Computed values

Crystal & Space group & Case & Method & Compression modulus [GPa] & measured \\
\hline
AgIr$_2$Ni & No. 123 & - & PET-OMat-S (machine-learned potential) & 221 & - \\
elpasolite Br₆Cs₂NaSc & - & - & r2SCAN & 19 & - \\
B$_2$CoNi$_3$ & No. 42 & - & r2SCAN & 272 & - \\
AlIn2Ga3N6 & Cm & - & MACE-MPA-0+D3(BJ) (machine-learned potential) & 155 & - \\
AlCu & No. 194 & - & PBEsol & 121 & - \\
AuBr$_2$Rb & No. 166 & - & r2SCAN+rVV10 & 16 & - \\
Ga3NAs2 & P3m1 & - & PBEsol & 83 & - \\
GeO$_6$SnTi$_2$ & No. 146 & - & r2SCAN+rVV10 & 48 & - \\
AlIr$_2$Ta & No. 123 & - & MACE-MPA-0 (machine-learned potential) & 272 & - \\
AlAs$_2$In$_2$Sb & No. 119 & - & PET-OMAD-S (machine-learned potential) & 51 & - \\
As$_2$MnO$_6$ & No. 162 & - & r2SCAN+U & 153 & - \\
zinc-blende GaP & No. 216 & pressurized to 1.5 GPa & PBEsol & 92 & GaP (F-43m) at ambient pressure: bulk modulus = 88 GPa (293 K) \\
ordered Mg$_3$Sb$_{0.5}$As$_{1.5}$ & No. 8 & - & PET-OMAD-S (machine-learned potential) & 49 & - \\
3R-AlCuO$_2$ & - & - & r2SCAN & 188 & bulk modulus = 200 GPa (high-pressure X-ray diffraction) \\
Li$_2$O$_5$Si$_2$ & No. 37 & - & r2SCAN & 83 & - \\
Cu$_2$InSc & No. 225 & with the lattice vectors of TiCu$_2$In & LDA & 169 & - \\
ordered Si$_{0.5}$Sn$_{0.5}$ & No. 166 & - & PBEsol & 53 & - \\
HfLi$_2$P$_2$ & No. 164 & - & r2SCAN & 71 & - \\
CoCu2Al & P4/mmm & - & PBE & 158 & - \\
B$_2$C$_2$Y & No. 127 & - & PET-OMAD-S (machine-learned potential) & 185 & bulk modulus = 116 GPa (polycrystal) \\
AuInPd$_2$Sn & No. 156 & - & PET-MAD-S 1.6 (machine-learned potential) & 107 & - \\
ordered Cs$_{0.5}$Rb$_{0.5}$F & No. 123 & - & PET-OMAD-S (machine-learned potential) & 26 & - \\
D022 Al$_3$Ti & No. 139 & - & PBEsol & 112 & bulk modulus = 97 GPa (ultrasonic pulse echo) \\
F$_6$NiPd & No. 148 & - & r2SCAN & 52 & - \\
Li2O & Fm-3m & - & PBE & 79 & bulk modulus = 89 GPa (room temperature or extrapolated to static limit) \\
La2AsTe & R-3m & - & r2SCAN & 63 & - \\
InGaP2 & P3m1 & - & PET-OMAD-S (machine-learned potential) & 69 & - \\
fluorite-type LaH2 & Fm-3m & - & PBEsol & 67 & bulk modulus = 66.7 GPa (at room temperature, by high-pressure x-ray diffraction) \\
hexagonal B₂CeCo₃ & P6/mmm, No. 191 & - & r2SCAN & 203 & - \\
C$_2$Ta$_2$W$_5$ & No. 139 & - & r2SCAN & 315 & - \\
L10 GaTi & No. 123 & - & r2SCAN & 127 & - \\
O$_3$U & No. 62 & - & r2SCAN & 69 & - \\